Computed values

r²SCAN run on CdCu2GeSe3S (Cm) finished: avg. on-site spring constant k of Cu = 61 N/m, avg. on-site spring constant k of Cd = 84 N/m, avg. on-site spring constant k of Ge = 195 N/m, avg. on-site spring constant k of Se = 132 N/m, avg. on-site spring constant k of S = 144 N/m
r²SCAN+U run on Ra2FeWO6 (I4/mmm) finished: ΔE_hull = 0.0 meV atom⁻¹, calculated density = 9.17 g/cc
r²SCAN+rVV10 run on Cd3MnS4 (P-43m) finished: mean Bader charge on cadmium atoms = 0.93 e, mean Bader charge on manganese atoms = 1.23 e, mean Bader charge on sulfur atoms = -1.00 e
HSE run on NiSiTe (Pca21) finished: calculated band-gap energy (incl. SOC) = 0.00 eV
r²SCAN+rVV10 run on SnCdLi2Se4 (Pna21) finished: ΔE_hull = 0.0 meV atom⁻¹, energy of cohesion = 3.27 eV atom⁻¹, calculated density = 4.48 g/cc, ΔEf with SOC = -0.910 eV atom⁻¹ [expt.: SnCdLi2Se4 (orthorhombic): density = 4.511 g/cm³ (calculated from X-ray cell)]
r²SCAN run on AuNi2CoSc4 (R-3m) finished: N(EF) with SOC = 0.53 per eV per atom
r²SCAN run on delafossite AlCuO2 (R-3m) (remark: doubtful) finished: harmonic average of the effective mass of holes over crystal directions = 2.474 m_e [expt.: hole mass = 0.9 m_e (delafossite 3R, single crystal, in the basal plane, 300 K, ARPES)]
r²SCAN+SOC run on Au3NbTe4 (P-43m) (remark: The undoped crystal's own electrons and holes change the coefficient by 10 μV/K or more up to 10¹⁸ per cm³ at 900 K, and the second set's often at heavier doping and lower temperature too. Those values hang on the gap, and on giving electrons and holes the same relaxation time. r2SCAN usually makes a gap too narrow. HSE06 gives these bands a gap of 1.46 eV) finished: intrinsic thermopower at 600 K = 582 uV/K, intrinsic thermopower at 900 K = 425 uV/K
G0W0 with spin-orbit coupling run on SnZr3O8 (P-4m2) finished: calculated E_gap = 5.75 eV
r²SCAN+U run on BaCoNpO5 (C2/c) finished: nearest-neighbour Co–O distance = 1.97 Å, nearest-neighbour Np–O distance = 2.04 Å, nearest-neighbour Ba–O distance = 2.61 Å
r²SCAN run on Fe16U6Si7C (Fm-3m) finished: density of states at the Fermi level = 0.87 per eV per atom
r²SCAN run on Al4Ga2NiLa (P4/mmm) finished: principal component of the electric field gradient at the lanthanum site = 7.61 ×10²¹ V/m², EFG asymmetry parameter η at the La site = 0.00, magnitude of CQ(La) = 37.9 MHz, highest NQR transition frequency for La = 8.12 MHz, principal component of the electric field gradient at the nickel site = -0.23 ×10²¹ V/m², EFG asymmetry parameter η at the Ni site = 0.00